[PBEsol] trigonal Ga2AlN3 [P3m1], biaxial ε_∥ = +2%, (0001) plane: lowest optical phonon frequency at Γ (imaginary shown as negative) = 125.3 cm-1, lattice thermal conductivity (κ_xx + κ_yy + κ_zz)/3 at room temperature = 102.6 W/(m K), lattice thermal conductivity perpendicular to the c axis at room temperature = 114.9 W/(m K), c-axis lattice thermal conductivity at room temperature = 78.01 W/(m K), lattice thermal conductivity (κ_xx + κ_yy + κ_zz)/3 at room temperature with one isotope per element = 111.6 W/(m K)
[HSE06] Rb2HgO2 [I4/mmm]: cell volume per atom = 24.9 Å3/atom; vs experiment: volume = 24.20 Å³/atom (diffraction)
[PBE] orthorhombic NbW2MoO8 [Cmmm]: density of states within about 0.4 eV of the Fermi energy = 0.400 states/eV per atom
[r²SCAN] monoclinic LaPtAl [P2_1/c]: calculated density = 8.92 g/cm³, cohesive energy per atom = 5.44 eV/atom, D(E_F) = 0.628 per eV per atom
[PBEsol] rutile GeO2 [P42/mnm]: second-order elastic constant C33 = 534.3 GPa, second-order elastic constant C44 = 140.9 GPa, Poisson's ratio (Hill) = 0.260, v_L (polycrystal) = 8.112 km/s, isotropic aggregate V_S = 4.623 km/s, Debye temperature Θ_D from the average sound velocity = 723.8 K; vs experiment: C33 = 599.4 GPa (single crystal, ultrasonics), C44 = 161.5 GPa (single crystal, ultrasonics), Poisson's ratio = 0.26 (tetragonal), longitudinal speed of sound = 8.56 km/s (rutile, 293 K, Hill average of single-crystal elastic constants, ultrasonic pulse), transverse speed of sound = 4.9 km/s (rutile, 298 K), Debye temperature = 870 K (tetragonal)
[PBEsol] tetragonal Mg2SSe [P-4m2]: low-frequency dielectric constant = 7.0
[r²SCAN] tetragonal MnReF6 [I4/m]: r²SCAN-calculated μ_0M_s = 0.18 T
[r²SCAN] orthorhombic KRh(CN)2 [Cmcm]: calculated density = 3.23 g/cm³, cohesive energy per atom = 5.42 eV/atom
[r2SCAN+rVV10] trigonal MnNiPbBi [P3m1]: cell volume per atom = 20.9 Å3/atom
[HSE06] hexagonal Li4VO2F3 [P6_3/mmc]: calculated min. direct gap = 1.95 eV
[r²SCAN] LuBeF5 [Pnma]: calculated density = 5.31 g/cm³, cohesive energy per atom = 5.77 eV/atom
[r2SCAN+rVV10] orthorhombic LiNb2Se4 [Pnnm]: calculated density = 5.98 g/cm³, cohesive energy per atom = 4.88 eV/atom, D(E_F) = 0.46 per eV per atom
[r²SCAN] Cs3AuCl2 [P4/mmm]: cell volume per atom = 36.7 Å3/atom
[GW (G0W0@PBE)] monoclinic AlB2N3 [Cm], ε_[001] = -1%, uniaxial: calculated VBM–CBM gap = 4.12 eV
[r²SCAN] KLaZr2S6 [C2/m]: bulk modulus B = 24 GPa
[r²SCAN] tetragonal Y2Bi [I4/mmm], element: F: absolute value of the volume change per inserted fluorine atom = 15.0 Å³
[rev-vdW-DF2] cubic Cu2O [Pn-3m], biaxial ε_∥ = -1.5%, (001) plane: cell volume per atom = 13.2 Å3/atom; vs experiment: unstrained Cu2O (Pn-3m): volume = 12.97 Å³/atom (diffraction)
[r²SCAN] hexagonal Zr5Si3C [P6_3/mcm]: calculated density = 5.89 g/cm³, decomposition energy (negative if stable) = 27 meV/atom, cohesive energy per atom = 6.49 eV/atom, D(E_F) = 0.57 per eV per atom
[r²SCAN] rhombohedral Nb4Co17Be8Si11 [R3m]: cell volume per atom = 11.0 Å3/atom
[r²SCAN] BaLaCuS3 [Cmcm]: ΔE_f = -1.99 eV/atom
[HSE06] tetragonal LuOI [P4/nmm]: calculated VBM–CBM gap = 4.22 eV
[PBEsol+DMFT at 600 K] Cr3O4(OH)F [Cm], double counting: following, kelvin: 600: magnetic-ion share of the DMFT DOS at the gap edge where that share is smaller (0 if gapless or if a wide band sets the gap) = 0.0 %, average long-lived magnetic moment of the Cr atoms from DMFT = 2.6 μB
[r2SCAN+rVV10] monoclinic AgI2 [P2_1/c]: ΔE_f = -0.14 eV/atom
[r2SCAN+U] FeF4 [P-421m]: magnetization = 0.00 T, energy change from FM to the most stable non-FM ordering = -3 meV per magnetic atom